In6WO12(12-3-1) with an AuZn(100) overlayer by r2SCAN+rVV10 → shortest distance across the interface 1.93 Å, interfacial dipole energy -0.0386 eV
Sc2Ir5InB2 in P4/mbm by DFT-r2SCAN → absolute value of eQV_zz/h at the indium nucleus 140 MHz, max. NQR freq. (In) 23.4 MHz, zz component of the B electric-field-gradient tensor in its principal axis system 0.43 ×10²¹ V/m², EFG asymmetry (B) 0.80, absolute value of eQV_zz/h at the boron nucleus 0.423 MHz, max. NQR freq. (B) 0.233 MHz
rock-salt barium selenide by DFT-PBE → bulk modulus B0 36 GPa [measured: bulk modulus = 36 GPa (rock-salt)]
Lu2CuO4 in I4/mmm by r2SCAN shifted to the HSE06 gap → index of refraction at 589 nm for light polarized perpendicular to the c-axis 2.56, refractive index at 589 nm for light polarized along c 1.96
Sc4PtAg3 in P4/mmm by DFT-r2SCAN → Bader volume averaged over Sc sites 11.6 Å³, Bader volume averaged over Pt sites 27.5 Å³, Bader volume averaged over Ag sites 27.0 Å³
MnCoB2 in Pmc21, neutral manganese-on-cobalt antisite defect, 32-atom host supercell by DFT-r2SCAN → mean outward relaxation of the nearest neighbours around the defect 0.033 Å, maximum host-atom displacement 0.065 Å
La2Zn4In3Al in P-4m2 by DFT-r2SCAN → imaginary dielectric function ε2 (interband only) at 0.5 eV 32, imaginary dielectric function ε2 (interband only) at 0.75 eV 31, imaginary dielectric function ε2 (interband only) at 1 eV 33, imaginary dielectric function ε2 (interband only) at 1.25 eV 28, imaginary dielectric function ε2 (interband only) at 1.5 eV 24, imaginary dielectric function ε2 (interband only) at 2 eV 24
Mn3Mo in Immm by OFR2 → electronic density of states near the Fermi level (within about 0.2 eV) 0.991 states/eV per atom, ⟨vF⟩ 2.931 10⁵ m/s, degree of spin polarisation around EF 36.64 %, largest atomic spin magnetic moment 1.875 μB
Rh4IrPd in P4/mmm by DFT-r2SCAN → Rh 4d partial density of states at the Fermi level per eV per Rh atom 1.54, Ir 5d partial density of states at the Fermi level per eV per Ir atom 0.85, Pd 4d partial density of states at the Fermi level per eV per Pd atom 1.26
Ta2NbVS8 in Pmm2 by TM (remark: doubtful: it includes the strain energy of another functional's geometry) → formation energy -1.12 eV/atom
BaMn3(PO4)3 in Imma, 600 K by r2SCAN+U → 100 × F_cubic/F_harmonic at classical thermal displacements 20, percentage contribution of four-phonon processes to the scattering of heat-carrying phonons 12, coherences' conductivity κC as a percentage of total lattice thermal conductivity 30
YPtSn in Pnma by DFT-r2SCAN → computed Eg (with SOC) 0.00 eV
Ti6MoFe in I4/mmm, +2.25% strain along [001], no Poisson relaxation by DFT-PBEsol → electronic density of states near the Fermi level (within about 0.2 eV) 1.390 states/eV per atom, strain energy per atom 3.213 meV/atom, uniaxial stress (tension positive) 4.061 GPa
Ac2Ni2In in Cmmm by DFT-r2SCAN → DOS at EF with SOC 0.66 per eV per atom
BaCu3O4 in Cmmm by r2SCAN+U → calculated density 5.44 g/cc, energy above the convex hull of competing phases 9 meV/atom
Sc2ZrCo in Imm2 by DFT-r2SCAN → electron occupation of the 3d subshell per scandium atom 1.9, EF-referenced center of mass of the occupied Sc 3d partial DOS -1.35 eV, electron occupation of the 4d subshell per zirconium atom 3.3, EF-referenced center of mass of the occupied Zr 4d partial DOS -1.54 eV, electron occupation of the 3d subshell per cobalt atom 7.8, EF-referenced center of mass of the occupied Co 3d partial DOS -2.15 eV
MnFeTi2O6 in P1, at 600 K by r2SCAN+U → lattice contribution to the thermal conductivity along a within one grain of size 100 nm 3.3 W/(m K), lattice thermal conductivity along the b axis within a single 100 nm grain 3.3 W/(m K), intragrain lattice thermal conductivity along c for a grain size of 100 nm 3.0 W/(m K)
VPt8 in I4/mmm by DFT-r2SCAN → avg. Im ε_inter for λ from 800 to 2500 nm 86
CGeSi6 in Cm by MACE-MPA-0 (machine-learned potential) → lowest zone-centre optic mode frequency (negative when imaginary) 101.7 cm⁻¹
TbCrO4 in I4122 by r2SCAN+U → cell volume per atom 13.3 A^3/atom [measured: TbCrO4 (I41/amd): volume = 13.44 Å³/atom (diffraction)]
(103)-oriented TbAu2Si2 surface in I4/mmm, top layer Au, then Si by DFT-r2SCAN → workfunction 4.44 eV
Ta2Si3 in C2/m by DFT-r2SCAN → formation energy -0.27 eV/atom
La2AuZn4Ge3 in P-4m2 by DFT-r2SCAN → electron occupation of the 3d subshell per zinc atom 9.9, EF-referenced center of mass of the occupied Zn 3d partial DOS -7.89 eV, electron occupation of the 4s subshell per germanium atom 1.6, EF-referenced center of mass of the occupied Ge 4s partial DOS -9.04 eV, electron occupation of the 4p subshell per germanium atom 3.6, EF-referenced center of mass of the occupied Ge 4p partial DOS -3.19 eV
VNiGe in P63/mmc by DFT-r2SCAN → formation energy -0.36 eV/atom